1. Au₈Ge [I4/mmm, #139]: DFT-r2SCAN shortest Au–Ge bond length 2.90 angstrom, dNN(Au–Au) 2.91 angstrom
2. Zr₂PdNi₂, (100) surface slab, ~10 Å thick, indexed on the ordered crystal's axes, outermost Ni replaced by Au: DFT-r2SCAN DOS within ~0.2 eV of EF 0.716 states/eV per atom
3. Tm₄Si₂O₇S₃ [I4₁/amd, #141]: DFT-HSE06 ΔHf -3.03 eV atom⁻¹
4. Ti₂Ni₃Pt₃ [Pmmm, #47]: DFT-r2SCAN N(EF) with SOC 0.18 per eV per atom, atomization energy per atom with SOC 5.54 eV atom⁻¹
5. Sc₃AlN [Pm-3m, #221]: r2SCAN+rVV10 magnetization M 0.00 μB per atom
6. Mg2Al4Si5O18 [Cccm]: DFT-r2SCAN average on-site IFC (Mg) 161 N/m, average on-site IFC (Al) 474 N/m, average on-site IFC (Si) 781 N/m, average on-site IFC (O) 367 N/m
7. HfPtAl [P-62m, #189]: DFT-r2SCAN color coordinate L* 77, a* value 2, CIELAB b* 0.00, C* value in CIELAB color space 2
8. CaCo3V4O12 [Im-3], neutral V vacancy, 40-atom cell, from the pure elements: DFT-PBEsol (remark: doubtful) formation energy 5.01 eV
9. RuOsGa₂Al₂ [P4mm, #99]: DFT-r2SCAN B0 194 GPa
10. UWC₂ [Pnma, #62]: DFT-r2SCAN C11 450 GPa, C12 116 GPa, C13 199 GPa, C22 400 GPa, C23 169 GPa, C33 502 GPa
11. KTlNpCl6 [P-31c]: r2SCAN+U magnetization M 0.33 μB per atom
12. ordered BaHf₀.₅Zr₀.₅O₃ [Fm-3m, #225], (001) in-plane biaxial strain of -1%: DFT-PBEsol lowest ω_opt(Γ) (< 0 if imaginary) -84.38 cm^-1
13. Na₄RuH₆ [R-3c, #167]: DFT-r2SCAN dimensionless Fröhlich coupling strength for electrons 3.07, electron polaron stabilization energy 147 meV, hole polaron coupling constant (Froehlich alpha) 12.6, mean polar LO phonon energy 46 meV
14. CsAlO₂ [Fd-3m, #227], holes: HSE06 + spin-orbit coupling maximum S²σ/τ at 300 K 36 ×10¹⁰ W/(m K² s), maximum S²σ/τ at 600 K 57 ×10¹⁰ W/(m K² s), maximum S²σ/τ at 900 K 67 ×10¹⁰ W/(m K² s)
15. orthorhombic perovskite LaGaO₃, (001) in-plane biaxial strain of -1.5%: DFT-r2SCAN static k value 25.6; vs experiment: LaGaO3 (Pnma): static permittivity 27 (by microwave measurement, on a polycrystal)
16. HfTaMo6 [Amm2]: DFT-r2SCAN Re εr at 633 nm wavelength -2.2, imaginary dielectric function ε2(633 nm) 26